DFT results

We ran r²SCAN on Ga3Ge in Fm-3m, #225 and found that its a is 6.665 angstrom, its crystal density is 6.321 g/cm^3 and its average nearest-neighbor distance is 2.886 angstrom. We ran r2SCAN+D3(BJ) on C3H3IO2 in Cmce (at 1.5 GPa) and found that its a is 5.898 angstrom, its length of lattice vector b is 5.426 angstrom, its c-axis lattice parameter is 27.09 angstrom, its crystal density is 3.033 g/cm^3, its average nearest-neighbor distance is 1.211 angstrom and its distance from hydrogen to the closest atom in its first coordination shell is 1.013 angstrom. As measured, C3H3IO2 (Cmce) has a = 6.484, b = 5.637, c = 27.519 Å (213 K, diffraction, on the paper's own axes). We ran r²SCAN on HgCr2S4 in Fd-3m and found that its a is 10.297 angstrom. Measurements on HgCr2S4 (Fd-3m) find a = 10.237 Å (spinel). When Cu substituting for Cr in Cr6AlP in Pm-3 (1 in 24) is calculated with r²SCAN, the a is 4.500 angstrom, the average distance from the dopant site to its 14 nearest neighbors is 2.629 angstrom and the per-atom volume change ΔV/V_0 is 0.504 %. When NaCl-type potassium bromide is calculated with PBEsol, the a is 6.551 angstrom. Experiment gives KBr (Fm-3m) a = 6.598 Å (fcc, 298 K). We ran r²SCAN on As2Mg6Sr in P4/mmm, #123 (P = 3 GPa) and found that its a is 4.211 angstrom, its c-axis lattice parameter is 11.12 angstrom, its crystal density is 3.229 g/cm^3, its average nearest-neighbor distance is 2.826 angstrom and its average first-shell bond length around the Mg site is 3.008 angstrom. When Cu4NaS4 in P-3m1, #164 is calculated with r²SCAN, the a is 3.795 angstrom, the c-axis lattice parameter is 12.06 angstrom, the crystal density is 4.474 g/cm^3 and the average nearest-neighbor distance is 2.288 angstrom. As measured, Cu4NaS4 (P-3m1) has a = 3.83, c = 12.07 Å. When a gold atom occupying a platinum lattice site (next to 4 Mn, 6 Ni and 2 Pt) in FeMnNi4Pt2 in Pmm2, #25 (1/8 substitution) is calculated with r²SCAN, the a is 3.664 angstrom, the length of lattice vector b is 3.724 angstrom, the c-axis lattice parameter is 7.306 angstrom, the average distance from the dopant site to its 12 nearest neighbors is 2.680 angstrom and the per-atom volume change ΔV/V_0 is 0.561 %. We ran r²SCAN on a cadmium atom occupying a lithium lattice site in AlLiO6Pb2 in R3, #146 (1/4 substitution) and found that its a is 5.360 angstrom, its c-axis lattice parameter is 14.37 angstrom, its average distance from the dopant site to its 3 nearest neighbors is 2.188 angstrom and its per-atom volume change ΔV/V_0 is 4.050 %. When YScO3 in R3c is calculated with r²SCAN, the a is 5.571 angstrom, the c-axis lattice parameter is 14.41 angstrom, the crystal density is 4.678 g/cm^3 and the average nearest-neighbor distance is 2.105 angstrom. As measured, YScO3 (perovskite, Pnma) has a density of 4.931 g/cm³ (from unit-cell volume). We ran PBEsol on Ba3Er2P4S16 in Pbcn, #60 and found that its a is 18.886 angstrom, its length of lattice vector b is 10.172 angstrom and its c-axis lattice parameter is 12.470 angstrom. Experiment gives it a = 19.078, b = 10.241, c = 12.568 Å (293 K, diffraction, on the paper's own axes). When a gallium atom occupying a tin lattice site (site 1 of 2) in MoPd12Sn3 in P4/mmm, #123 (1/6 substitution) is calculated with r²SCAN, the a is 3.963 angstrom, the c-axis lattice parameter is 15.88 angstrom, the average distance from the dopant site to its 12 nearest neighbors is 2.785 angstrom and the per-atom volume change ΔV/V_0 is -1.027 %.